Calculated properties

compound & symmetry & system & observed & theory & result \\
\hline
monoclinic SeBr$_{3}$ & Cm & pressurized to 2 GPa & - & HSE06+D3 & cell parameter a 6.476 Å; cell parameter along the b axis 11.03 Å; cell length c 6.834 Å; mass density 4.622 g/cm^3; avg. NN distance r$_{NN}$ 2.449 Å; shortest Br nearest-neighbour distance 2.362 Å \\
rhombohedral thorium(IV) nitride & R-3m & - & a = 3.871, c = 27.385 Å (hR7) & optB86b-vdW & cell parameter a 3.874 Å; cell length c 27.156 Å \\
In6Al7 & R-3m & - & - & DFT-r2SCAN & cell parameter a 5.623 Å; cell length c 29.74 Å \\
sperrylite (platinum diarsenide) & - & - & a = 5.94 Å (sperrylite, pyrite type, X-ray diffraction) & r2SCAN-L & cell parameter a 6.059 Å \\
In2MnZnF6 & Fm-3m & - & - & DFT-PBEsol & cell parameter a 8.318 Å; mass density 5.355 g/cm^3; avg. NN distance r$_{NN}$ 2.235 Å; shortest Zn nearest-neighbour distance 2.052 Å; distance from zinc to the furthest atom in its first coordination sphere 2.052 Å \\
C15 NdPt$_{2}$ & - & - & a = 7.694 Å (C15 Cu2Mg type) & r2SCAN+rVV10 & cell parameter a 7.723 Å \\
Ti3Al & I4/mmm & Zn substituting for Al, 1 in 9 & - & DFT-r2SCAN & cell parameter a 3.959 Å; cell length c 8.462 Å; doped-site bond distance d$_{avg}$, averaged over the 12 nearest neighbours 2.866 Å; change in cell volume per atom -0.378 % \\
orthorhombic LaFCl$_{2}$ & Cmcm & - & - & HSE06+D3 & cell parameter a 4.157 Å; cell length c 13.10 Å; mass density 3.877 g/cm^3; avg. NN distance r$_{NN}$ 2.691 Å; mean nearest-neighbour (NN) distance of fluorine for a coordination number of 3 2.400 Å \\
monoclinic CrPO$_{5}$ & Cc & - & - & DFT-r2SCAN & cell parameter a 7.200 Å; cell parameter along the b axis 6.842 Å; cell length c 7.158 Å \\
tetragonal InAl$_{2}$P$_{2}$As & I-4m2 & biaxially strained by -3% in the (110) plane & - & DFT-r2SCAN & cell parameter a 4.013 Å; cell length c 16.55 Å; mass density 3.815 g/cm^3; avg. NN distance r$_{NN}$ 2.401 Å; shortest As nearest-neighbour distance 2.431 Å; distance from arsenic to the furthest atom in its first coordination sphere 2.431 Å \\
hexagonal dihafnium selenide & P6$_{3}$/mmc & - & a = 3.44, c = 12.32 Å (anti-2Ha-NbS2 type) & DFT-r2SCAN & cell parameter a 3.444 Å; cell length c 12.20 Å; mass density 11.56 g/cm^3; avg. NN distance r$_{NN}$ 2.752 Å \\
rutile-type calcium bromide & - & - & CaBr2 (Pnnm): density 3.3 g/cm³ (298 K) & DFT-PBEsol & cell parameter a 6.740 Å; cell length c 4.329 Å; mass density 3.375 g/cm^3; avg. NN distance r$_{NN}$ 2.869 Å; mean nearest-neighbour (NN) distance of bromine for a coordination number of 3 2.874 Å \\
Cu6Sn5 & C2/c & - & a = 11.022, b = 7.282, c = 9.827 Å (on the paper's own axes) & DFT-PBE & cell parameter a 11.142 Å; cell parameter along the b axis 7.386 Å; cell length c 9.935 Å; β angle 98.51 degrees \\
orthorhombic Cu$_{2}$SnTe$_{3}$ & Imm2 & biaxially strained by -0.8% in the (001) plane & Cu2SnTe3 (Imm2): a = 4.274, b = 12.833 Å (powder XRD, on the paper's own axes); unstrained Cu2SnTe3 (cubic, F-43m): density 6.29 g/cm³ (X-ray density, X-ray diffraction) & DFT-r2SCAN & cell parameter a 4.327 Å; cell parameter along the b axis 12.88 Å; cell length c 6.139 Å; mass density 6.101 g/cm^3; avg. NN distance r$_{NN}$ 2.604 Å; shortest Te nearest-neighbour distance 2.565 Å \\
Ti3Pd5 & P4/mmm & Ni substituting for Ti (next to 9 Pd and 5 Ti), 1 in 12 & - & DFT-r2SCAN & cell parameter a 3.231 Å; cell length c 11.61 Å; doped-site bond distance d$_{avg}$, averaged over the 14 nearest neighbours 2.891 Å; change in cell volume per atom -1.286 % \\
orthorhombic cesium tetrachlorocuprate(II) & Pnma & - & a = 9.76, b = 7.609, c = 12.397 Å (diffraction, on the paper's own axes) & RPBE & cell parameter a 10.486 Å; cell parameter along the b axis 8.149 Å; cell length c 13.098 Å \\
rhombohedral Mg$_{2}$Sc$_{3}$MnS$_{8}$ & R-3m & - & - & DFT-PBEsol & cell parameter a 7.429 Å; cell length c 18.03 Å; mass density 2.861 g/cm^3; avg. NN distance r$_{NN}$ 2.453 Å; shortest Sc nearest-neighbour distance 2.541 Å; distance from scandium to the furthest atom in its first coordination sphere 2.562 Å \\
rhombohedral Ru$_{2}$CoAgAl$_{4}$ & R-3m & - & - & DFT-r2SCAN & cell parameter a 4.216 Å; cell length c 20.71 Å \\
orthorhombic TiCoSi & Pnma & biaxially strained by -1.6% in the (001) plane & TiCoSi (Pnma): a = 6.1 Å (powder, Guinier X-ray diffraction, on the paper's own axes) & DFT-r2SCAN & cell parameter a 6.002 Å; cell parameter along the b axis 3.634 Å; cell length c 6.912 Å; mass density 5.943 g/cm^3; avg. NN distance r$_{NN}$ 2.362 Å; shortest Co nearest-neighbour distance 2.255 Å \\
trigonal BaSrGa$_{4}$O$_{8}$ & P-31m & - & - & DFT-r2SCAN & cell parameter a 5.382 Å; cell length c 8.128 Å \\
corundum-type Mg$_{4}$Nb$_{2}$O$_{9}$ & - & - & a = 5.171 Å (Nb2Mn4O9 type) & BLYP & cell parameter a 5.237 Å; cell length c 14.285 Å \\
trigonal NbMn$_{3}$Ga$_{2}$C$_{2}$ & P3m1 & FM & - & DFT-PBEsol & cell parameter a 2.948 Å; cell length c 12.36 Å; mass density 7.519 g/cm^3; avg. NN distance r$_{NN}$ 2.140 Å \\
triclinic CuClI & P-1 & ε_[100] = -0.75%, uniaxial & - & r2SCAN+D3(BJ) & cell parameter a 4.068 Å; cell parameter along the b axis 6.462 Å; cell length c 6.689 Å; mass density 4.888 g/cm^3; avg. NN distance r$_{NN}$ 2.373 Å; shortest Cl nearest-neighbour distance 2.283 Å \\
trigonal Ge$_{5}$Si & P31m & substitutional Al on the Si site, 1 out of 6 & - & DFT-r2SCAN & cell parameter a 6.881 Å; cell length c 6.563 Å; doped-site bond distance d$_{avg}$, averaged over the 4 nearest neighbours 2.440 Å; change in cell volume per atom 0.651 % \\
LaRuSn3 & I4mm & Sb substituting for Sn (6-fold site), 1 in 15 & - & DFT-r2SCAN & cell parameter a 4.773 Å; cell length c 11.05 Å; doped-site bond distance d$_{avg}$, averaged over the 2 nearest neighbours 2.560 Å; change in cell volume per atom -0.005 % \\
rhombohedral Nb$_{2}$V$_{3}$Mo & R-3m & biaxially strained by -2% in the (0001) plane & - & DFT-r2SCAN & cell parameter a 5.021 Å; cell length c 12.61 Å; mass density 7.862 g/cm^3; avg. NN distance r$_{NN}$ 2.663 Å; shortest Nb nearest-neighbour distance 2.947 Å; distance from niobium to the furthest atom in its first coordination sphere 3.144 Å \\
monoclinic Zr$_{2}$PbGeS$_{6}$Se$_{2}$ & Cm & pressurized to 3 GPa & - & r2SCAN+D3(BJ) & cell parameter a 13.38 Å; cell parameter along the b axis 3.651 Å; cell length c 10.63 Å; mass density 5.197 g/cm^3; avg. NN distance r$_{NN}$ 2.374 Å; shortest Ge nearest-neighbour distance 2.352 Å \\
cubic Fe$_{7}$Al$_{4}$Ge$_{6}$ & Im-3m & substitutional Si on the Al site, 1 out of 8 & - & DFT-PBEsol & cell parameter a 7.615 Å; doped-site bond distance d$_{avg}$, averaged over the 12 nearest neighbours 2.683 Å; change in cell volume per atom -0.444 % \\